First-principles data

Q: What does r2SCAN+U+rVV10 give for KAgCrBr6 in P312?
A: The E_above_hull is 81 meV atom⁻¹, the total DOS at the Fermi energy is 0.81 per eV per atom, the bare linear specific-heat coefficient γ_b is 17.28 mJ/(mol K²) and the theoretical density is 4.06 g/cc.

Q: What does r²SCAN give for Th2O(PO4)2 (dithorium oxide phosphate) in Cmce, #64?
A: The heat capacity C_v at 50 K is 51 J/(mol K), the heat capacity C_v at 100 K is 114 J/(mol K), the heat capacity C_v at 200 K is 183 J/(mol K), the heat capacity C_v at 298 K is 225 J/(mol K), the heat capacity C_v at 600 K is 286 J/(mol K) and the heat capacity C_v at 1000 K is 308 J/(mol K).

Task: estimate the r²SCAN result for AcMgSnH in P4/nmm, #129.
Answer: E_above_hull 0.0 meV atom⁻¹, cohesion energy 3.42 eV/atom, total DOS at the Fermi energy 0.03 per eV per atom, bare linear specific-heat coefficient γ_b 0.28 mJ/(mol K²), theoretical density 6.69 g/cc and SOC-corrected formation energy -0.712 eV/atom

Q: What does r²SCAN give for MgAg6Au in P4/mmm, #123?
A: The E_above_hull is 64 meV atom⁻¹, the cohesion energy is 2.88 eV/atom, the total DOS at the Fermi energy is 0.25 per eV per atom, the bare linear specific-heat coefficient γ_b is 4.80 mJ/(mol K²), the theoretical density is 10.37 g/cc and the SOC-corrected formation energy is -0.088 eV/atom.

Q: What does r2SCAN, harmonic give for Sc3Zr2N5 in C2/m, #12?
A: The r2SCAN ratio of the top to the bottom of the first phonon gap (1 if gapless) is 1.13, the vibrational zero-point energy at the r²SCAN level is 68.2 meV atom⁻¹ and the r2SCAN vibrational entropy at 298 K is 161 J/(mol K).

Q: What does r2SCAN+DMFT at 600 K with a fixed double counting give for V4MnCo3 in Im-3m (double counting: fixed, bands: r2scan, kelvin: 600)?
A: The spectral weight on magnetic ions normalised to the total at the poorer edge of the DMFT energy gap, assigned 0 if there is no gap or a broad band sets it is 0.00 % and the electronic heat capacity coefficient by DMFT is 92.0 mJ/(mol K²).

Task: estimate the PBEsol+DMFT result for Pt3Ni7 in C2/m.
Answer: Sommerfeld coefficient 111.6 mJ/(mol K²)

Q: What does r²SCAN give for Hf2Zn3Ga in Pmm2?
A: The E_above_hull is 6 meV atom⁻¹, the cohesion energy is 3.70 eV/atom, the total DOS at the Fermi energy is 0.39 per eV per atom, the bare linear specific-heat coefficient γ_b is 5.46 mJ/(mol K²), the theoretical density is 10.43 g/cc and the SOC-corrected formation energy is -0.369 eV/atom.

Q: What does PBEsol+DMFT give for AgIn2NiBiSb in C2 (at 2 GPa)?
A: The Sommerfeld coefficient is 7.098 mJ/(mol K²).

Q: What does r²SCAN give for La2FeGe2 in C2/m, #12?
A: The E_above_hull is 89 meV atom⁻¹, the cohesion energy is 4.72 eV/atom, the total DOS at the Fermi energy is 0.35 per eV per atom, the bare linear specific-heat coefficient γ_b is 4.10 mJ/(mol K²) and the theoretical density is 6.65 g/cc.

Q: What does r2SCAN+rVV10 give for Ba4GeI4 in C2/m, #12?
A: The lattice vibrational entropy at 50 K is 116.1 J/(mol K), the lattice vibrational entropy at 100 K is 242.1 J/(mol K), the lattice vibrational entropy at 200 K is 388.8 J/(mol K), the lattice vibrational entropy at 298 K is 476.1 J/(mol K), the lattice vibrational entropy at 600 K is 632.7 J/(mol K) and the lattice vibrational entropy at 1000 K is 747.0 J/(mol K).

Q: What does PBEsol+DMFT give for Cr3Hf2Ta3C8 in P2/m, #10 (uniaxial [001] strain of +4.5%)?
A: The Sommerfeld coefficient is 67.68 mJ/(mol K²).

Task: estimate the r²SCAN result for AgZn with 1/10 substitution of Zn atoms by Bi (remark: it fails the test of stability).
Answer: volumetric change from elements to compound -2.31 %, enthalpy of formation 0.0276 eV/atom and energy above competing phases 0.055 eV/atom

Q: What does r²SCAN give for Pt3Sn with 4/15 substitution of Pt atoms by Ag (remark: it fails the test of stability)?
A: The volumetric change from elements to compound is -10.7 %, the enthalpy of formation is -0.304 eV/atom and the energy above competing phases is 0.085 eV/atom.

Q: What does r²SCAN give for Y2CrPt3Si4 in P-4m2?
A: The E_above_hull is 0.0 meV atom⁻¹, the cohesion energy is 5.79 eV/atom, the total DOS at the Fermi energy is 0.29 per eV per atom, the bare linear specific-heat coefficient γ_b is 6.7 mJ/(mol K²), the theoretical density is 9.03 g/cc and the SOC-corrected formation energy is -1.042 eV/atom.

Q: What does r2SCAN+rVV10 give for ZrSiTe (zirconium silicon telluride) in P4/nmm, #129?
A: The average atomic volume at room temperature is 22.62 A^3/atom, the crystal density (300 K) is 6.04 g/cc, the static bulk modulus B_0 is 37 GPa, the B(0 K) is 35 GPa, the B(300 K) is 33 GPa and the heat capacity C_p at room temperature is 70.2 J/(mol K).
When it is measured, the volume is 21.58 Å³/atom (diffraction), the density is 6.309 g/cm³ (tetragonal, X-ray density from lattice parameters) and the bulk modulus is 40.9 GPa (single crystal, high-pressure single-crystal X-ray diffraction).